[r2SCAN] Hf₃Fe₃Ga₂Ge in P-62m: theoretical band gap = 0.0 eV
[LDA] Heusler Co2MnSi in Fm-3m: volume = 10 Å³ per atom; vs experiment: volume = 11.09 Å³/atom (diffraction)
[r²SCAN+rVV10] FrAgCl2 in Cmcm: mean Bader charge (Fr) = 0.87 e, mean Bader charge (Ag) = 0.56 e, mean Bader charge (Cl) = -0.71 e
[r²SCAN+rVV10] C14H7ClN4O5 in P-1: electron mass (at 6° from b) = 3.7 m_e, electron mass (at 6° from the normal to the bc plane) = 25 m_e
[r²SCAN+D4] shcherbinaite (V₂O₅): formation energy = -2.5 eV per atom; vs experiment: formation enthalpy = -373 kcal/mol, or -2.31 eV/atom (298 K)
[LAK] wolframite-type InNbO₄, +1.5% uniaxial strain along [010]: median energy of the optical transitions = 7.208 eV, energy relative to the unstrained cell = 1.207 meV/atom, uniaxial stress, positive in tension = 2.365 GPa
[LDA] SnCSi in P3m1: volume = 16 Å³ per atom
[r2SCAN] Sr₃ZrF₁₀ in Cmcm: electron mass (along c) = 5.2 m_e, electron mass (along b) = 26 m_e, electron mass (along a) = 35 m_e
[r²SCAN+SOC] Ba₂YO₃F in P4/nmm, positive charge carriers (holes): highest power factor over relaxation time (with a coefficient of at least 100 microvolt per K, 300 K) = 13 ×10¹⁰ W/(m K² s)
[r2SCAN] BaTa₂O₆ in P-31m, at 600 K: median speed (heat carriers along the best direction) = 1.8 km/s, median lifetime (heat carriers along the best direction) = 2.3 ps
[r²SCAN+U (on a learned potential's structures, which DFT didn't relax again where its forces were small, with any size correction from that potential's own relaxations)] Sc₂In₄O₉ in P-3c1, ion: Cu, by: interstitial, directions: 1: migration barrier for interstitial Cu along the easiest path = 1.008 eV
[r²SCAN with HSE06 band edges] Ba₅Si₂N₆ in P2₁2₁2₁, nitrogen antisite on the silicon site, site 4a at 0.19 0.38 0.15, in equilibrium with the phases into which the crystal would decompose: formation energy with Fermi level in mid gap = 3.01 eV